First-principles data

We ran r2SCAN+D3 on rock-salt zirconium(IV) carbide (space group Fm-3m, #225) and found that its elastic constant C33 is 489 GPa, its elastic constant C44 is 167 GPa and its elastic constant C66 is 167 GPa. Experiment gives it a C44 of 159.3 GPa (rock salt, single crystal).

We ran DFT (r2SCAN) on Mo4AlGeC2 (space group P-6m2) and found that its elastic constant C33 is 355.4 GPa, its elastic constant C44 is 123.4 GPa, its Poisson's ratio (Hill average) is 0.285, its longitudinal speed of sound in a polycrystal is 6.636 km/s, its transverse speed of sound in a polycrystal is 3.636 km/s and its elastic Debye temperature is 509.8 K.

When Lu2Y2GaN5 (space group R-3m) is calculated with DFT-PBEsol, the elastic constant C33 is 353.0 GPa, the elastic constant C44 is 92.74 GPa, the Poisson's ratio (Hill average) is 0.290, the longitudinal speed of sound in a polycrystal is 5.889 km/s, the transverse speed of sound in a polycrystal is 3.204 km/s and the elastic Debye temperature is 454.7 K.

We ran DFT-PBEsol on Cs2AuBr (space group R-3m) and found that its elastic constant C33 is 15.19 GPa, its elastic constant C44 is 9.02 GPa, its Poisson's ratio (Hill average) is 0.301, its longitudinal speed of sound in a polycrystal is 1.919 km/s, its transverse speed of sound in a polycrystal is 1.024 km/s and its elastic Debye temperature is 94.97 K.

When CaZn2 intermetallic (space group Imma, #74) is calculated with DFT-PBEsol, the elastic constant C33 is 76.1 GPa, the elastic constant C44 is 23.9 GPa and the elastic constant C66 is 17.4 GPa.

We ran hybrid DFT (HSE06) on palmierite-type tristrontium phosphate and found that its elastic constant C33 is 183 GPa, its elastic constant C44 is 40.4 GPa and its elastic constant C66 is 40.7 GPa.

We ran DFT-PBEsol on neodymium(III) phosphate (NdPO4) (space group P21/c, #14) and found that its elastic constant C33 is 195 GPa, its elastic constant C44 is 55.7 GPa and its elastic constant C66 is 52.8 GPa.

We ran revTPSS on eulytite (bismuth orthosilicate) and found that its elastic constant C33 is 138 GPa, its elastic constant C44 is 50.6 GPa and its elastic constant C66 is 50.6 GPa.

When VIrCo intermetallic (space group P63/mmc, #194) is calculated with DFT-PBEsol, the elastic constant C33 is 588.3 GPa, the elastic constant C44 is 135.7 GPa, the Poisson's ratio (Hill average) is 0.278, the longitudinal speed of sound in a polycrystal is 6.131 km/s, the transverse speed of sound in a polycrystal is 3.402 km/s and the elastic Debye temperature is 490.6 K.

We ran BLYP on rock-salt ytterbium(II) selenide (space group Fm-3m, #225) and found that its elastic constant C33 is 105 GPa, its elastic constant C44 is 28.0 GPa and its elastic constant C66 is 28.0 GPa.

When 3R-copper(I) chromite is calculated with revPBE, the elastic constant C33 is 410 GPa, the elastic constant C44 is 31.9 GPa and the elastic constant C66 is 62.4 GPa. In the lab, it shows a C33 of 470 GPa (experimental value quoted from Aktas et al.).

When Mg2Sc2Zr (space group I4/mmm) is calculated with DFT-PBEsol, the elastic constant C33 is 77.35 GPa, the elastic constant C44 is 56.92 GPa, the Drude plasma energy (mean over directions) is 3.464 eV, the Drude plasma energy (in the basal plane) is 3.929 eV, the Drude plasma energy (along c) is 2.264 eV and the resistivity times mean free path, ρλ (mean over directions) is 15.18 10⁻¹⁶ Ω m².

When rock-salt magnesium monoxide is calculated with SCAN, the elastic constant C33 is 327 GPa, the elastic constant C44 is 160 GPa and the elastic constant C66 is 160 GPa. Experiment gives MgO (Fm-3m) a C44 of 155 GPa (rocksalt (cubic periclase), single crystal, 300 K, Brillouin light scattering).

When scheelite hafnium germanate is calculated with revTPSS, the elastic constant C33 is 345 GPa, the elastic constant C44 is 77.1 GPa and the elastic constant C66 is 91.6 GPa.

When AgK5O2Se (space group P4/mmm, #123) is calculated with DFT-PBEsol, the elastic constant C33 is 62.83 GPa, the elastic constant C44 is 7.69 GPa, the Poisson's ratio (Hill average) is 0.300, the longitudinal speed of sound in a polycrystal is 3.888 km/s, the transverse speed of sound in a polycrystal is 2.077 km/s and the elastic Debye temperature is 227.9 K.

We ran DFT-PBEsol on francium potassium chloride (FrKCl2) (space group R-3m, #166) and found that its elastic constant C33 is 23.89 GPa, its elastic constant C44 is 12.11 GPa, its Poisson's ratio (Hill average) is 0.290, its longitudinal speed of sound in a polycrystal is 2.607 km/s, its transverse speed of sound in a polycrystal is 1.417 km/s and its elastic Debye temperature is 141.8 K.

We ran DFT-PBEsol on sodium calcium magnesium arsenide (Na2CaMgAs2) (space group P-4m2, #115) and found that its elastic constant C33 is 57.11 GPa, its elastic constant C44 is 6.57 GPa, its Poisson's ratio (Hill average) is 0.307, its longitudinal speed of sound in a polycrystal is 4.072 km/s, its transverse speed of sound in a polycrystal is 2.149 km/s and its elastic Debye temperature is 242.4 K.

When potassium fluoride (KF) (space group Fm-3m, #225) is calculated with RPBE, the elastic constant C33 is 43.3 GPa, the elastic constant C44 is 13.2 GPa and the elastic constant C66 is 13.2 GPa. In the lab, KF (Fm-3m) shows a C44 of 12.5 GPa (single crystal, 300 K).

We ran DFT (r2SCAN) on alpha-cristobalite SiO2 (space group P41212) and found that its elastic constant C33 is 45.73 GPa, its elastic constant C44 is 75.96 GPa, its Poisson's ratio (Hill average) is -0.244, its longitudinal speed of sound in a polycrystal is 5.527 km/s, its transverse speed of sound in a polycrystal is 4.274 km/s and its elastic Debye temperature is 558.8 K. In the lab, it shows a C33 of 42.4 GPa (single crystal, Brillouin scattering), a C44 of 67.2 GPa (single crystal, Brillouin scattering), a Poisson's ratio of -0.166 (α-cristobalite, 298 K, isotropic aggregate average from single-crystal elastic constants) and a Debye temperature of 475 K (cristobalite, low-temperature limit). In the lab, SiO2 (P3121) shows a transverse speed of sound of 4.09 km/s (295 K, Voigt-Reuss-Hill average of measured elastic constants). In the lab, SiO2 (quartz, P3121) shows a longitudinal speed of sound of 5740 m/s (piezoelectric transducer plate).

We ran r2SCAN+D3 on hP12-tungsten diboride and found that its elastic constant C33 is 731 GPa, its elastic constant C44 is 250 GPa and its elastic constant C66 is 243 GPa.

We ran hybrid DFT (HSE06) on Pb3H4Br2 (space group P-3m1, #164) and found that its elastic constant C33 is 6.39 GPa and its elastic constant C44 is 1.86 GPa.

When KLuTe4 (space group P4/nbm) is calculated with DFT (r2SCAN), the elastic constant C33 is 36.69 GPa, the elastic constant C44 is 12.12 GPa, the Poisson's ratio (Hill average) is 0.246, the longitudinal speed of sound in a polycrystal is 3.018 km/s, the transverse speed of sound in a polycrystal is 1.753 km/s and the elastic Debye temperature is 179.4 K.

We ran rVV10 on chalcopyrite copper indium selenide and found that its elastic constant C33 is 69.3 GPa, its elastic constant C44 is 28.1 GPa and its elastic constant C66 is 28.1 GPa.

We ran DFT (r2SCAN) on Sc2Co3Ir intermetallic (space group R-3m, #166) and found that its elastic constant C33 is 314.0 GPa, its elastic constant C44 is 81.67 GPa, its Poisson's ratio (Hill average) is 0.317, its longitudinal speed of sound in a polycrystal is 5.718 km/s, its transverse speed of sound in a polycrystal is 2.960 km/s and its elastic Debye temperature is 410.4 K.